DFT results

1. zincblende AlAs: DFT-PBEsol elastic tensor component C44 51.68 GPa, ν (Hill average) 0.267, theoretical Vickers hardness (Hv, empirical model) 5.995 GPa, longitudinal sound speed in the polycrystalline material 5.807 km/s, polycrystalline shear wave velocity 3.273 km/s, Debye characteristic temperature from elastic data 382.1 K; vs experiment: C44 59.4 GPa (cubic, 298 K), Poisson's ratio 0.27, Vickers hardness 5 GPa (zincblende), longitudinal speed of sound 5.7 km/s (approximate, derived from GaAs/AlAs superlattice line frequencies with elastic model, along growth axis, Raman folded acoustic phonons), Debye temperature 417 K (sphalerite)
2. marcasite-type RuAs2 (space group Pnnm), +2% biaxial strain in (001), no Poisson relaxation: PET-MAD-S 1.6 (machine-learned potential) lowest zone-center optical phonon frequency (negative if imaginary) 126.9 1/cm
3. (Mg, In)-codoped GaN (10^17.3 and 10^19 cm⁻³, respectively) grown at 1400 °C with anion share 1 under a hydrogen partial pressure of 10^0 bar and post-annealed at 850 °C: r²SCAN (remark: hydrogen from H2 or its compound with the anion, whichever gives it the lower chemical potential) 300 K Fermi level 0.199 eV, acceptor transition level relative to the VBM 0.218 eV
4. LaZn2 (space group Imma): DFT-r2SCAN heat of formation -0.40 eV atom⁻¹; vs experiment: formation enthalpy -101 kJ/mol (at 298 K, by solution calorimetry in tin)
5. Na3FeO4 (space group I-42m): r²SCAN+U cell volume per atom 14.6 Å³ per atom
6. V2O5 (space group P-4m2), spin polarization neglected: DFT-r2SCAN cell volume per atom 12.6 Å³ per atom; vs experiment: V2O5 (Pmmn): volume 12.65 Å³/atom (diffraction)
7. YScIn2N4 (space group R3m): PET-OMat-S+D3(BJ) (machine-learned potential) lowest zone-center optical phonon frequency (negative if imaginary) 88.32 1/cm, average lattice thermal conductivity at 300 K 7.240 W/m-K, lattice thermal conductivity perpendicular to the c axis at 300 K 8.030 W/m-K, orientation-averaged phonon thermal conductivity at 300 K for isotopically pure material 7.243 W/m-K
8. K2NiCoF6 (space group P4/mmm): r²SCAN+U maximum magnetic moment on an individual atom 2.62 μ_B, volume magnetization μ0M 0.00 T, ferromagnetic stabilization energy relative to the lowest competing magnetic order -61 meV per magnetic atom
9. Na3NiSbO5 (space group C2/m), double counting: following, kelvin: 600: PBEsol+DMFT at 600 K, paramagnetic DMFT-calculated electronic gap of the paramagnet 3.3 eV, largest dynamically screened local magnetic moment along a single axis in the paramagnetic phase (DMFT) 1.9 μ_B, largest equal-time local moment ⟨m_z²⟩^(1/2) from dynamical mean-field theory (DMFT) 1.92 μ_B
10. ScCuSn (space group F-43m): WC (remark: doubtful: it includes the strain energy of another functional's geometry) heat of formation -0.61 eV atom⁻¹
11. C40 NbGe2: DFT-r2SCAN heat of formation -0.33 eV atom⁻¹; vs experiment: formation enthalpy -20.8 kcal/mol (298 K)
12. Cs3LiPb4 (space group Cmcm): DFT-HSE06 calculated VBM–CBM gap 0.43 eV
13. zincblende BN: DFT-r2SCAN calculated direct gap Eg,dir 9.533 eV; vs experiment: BN (hexagonal (layered), P63/mmc): smallest direct gap 6.42 eV (film, 300 K, photocurrent excitation spectroscopy)
14. ZrSiC2 (space group R3m): GW (G₀W₀@PBEsol) calculated direct gap Eg,dir 1.423 eV
15. SrCdZnO3 (space group Cmcm): DFT-r2SCAN electron DOS mass 0.35 m₀, lightest principal electron mass 0.32 m₀, electron effective mass in the heaviest direction 0.41 m₀, energy separation to the next conduction band at the CBM 2.11 eV, DOS effective mass md* for holes 1.82 m₀, effective hole mass mh* along the direction of smallest mass 0.55 m₀
16. RbLuI3 (space group P6_3/mmc): r²SCAN+rVV10 plasma energy (minimum over polarisation directions) 1.16 eV, planar-surface αs 80 %
17. Li2TbAl (space group Fm-3m), temperature: 300, doping: 20: scattering in proportion to the density of states in PBEsol with spin-orbit coupling S (n-type, 10²⁰ cm⁻³, 300 K, τ ∝ 1/DOS) -30 uV/K, Seebeck coefficient α at 300 K for 10²⁰ cm⁻³ hole doping with relaxation time τ ∝ 1/DOS -32 uV/K
18. ThOTe (space group P4/nmm): r²SCAN+rVV10 lowest zone-centre optical mode frequency 84 1/cm, highest Γ-point phonon frequency including LO–TO splitting 531 1/cm, ω_min of the polar optical modes 109 1/cm, Δn(0) 0.22
19. MgZnSSe (space group P3m1), at 3 GPa: MS2 mh* (harmonic average over directions) 0.581 m₀
20. Ag2SiSe3 (space group C2/m): r²SCAN+rVV10 cell volume per atom 24.1 Å³ per atom
21. dolomite CaMgC2O6 (space group R-3), at 6 GPa: DFT-PBE calculated VBM–CBM gap 5.06 eV
22. WMo3 (space group P2/m): DFT-PBEsol density of states within about 0.2 eV of the Fermi energy 0.578 states/eV per atom, mean carrier speed at the Fermi energy 7.251 10⁵ m/s, Hill-averaged shear modulus GH 135.1 GPa, E_Hill 351.0 GPa, unscreened plasma energy averaged over polarisation directions 8.325 eV, direction-averaged resistivity scaling figure of merit (ρ0λ) 6.453 10⁻¹⁶ Ω m²
23. Sn2P2Se6 (space group P2_1/c): r²SCAN+rVV10 mass density 4.97 g/cm^3, energy above the convex hull of competing phases 12 meV per atom, cohesive energy (E_coh) 3.32 eV atom⁻¹; vs experiment: density 5.056 g/cm³ (single crystal, calculated from X-ray cell)
24. CsBa2Al2H11 (space group I4/mmm): DFT-r2SCAN cell volume per atom 15.1 Å³ per atom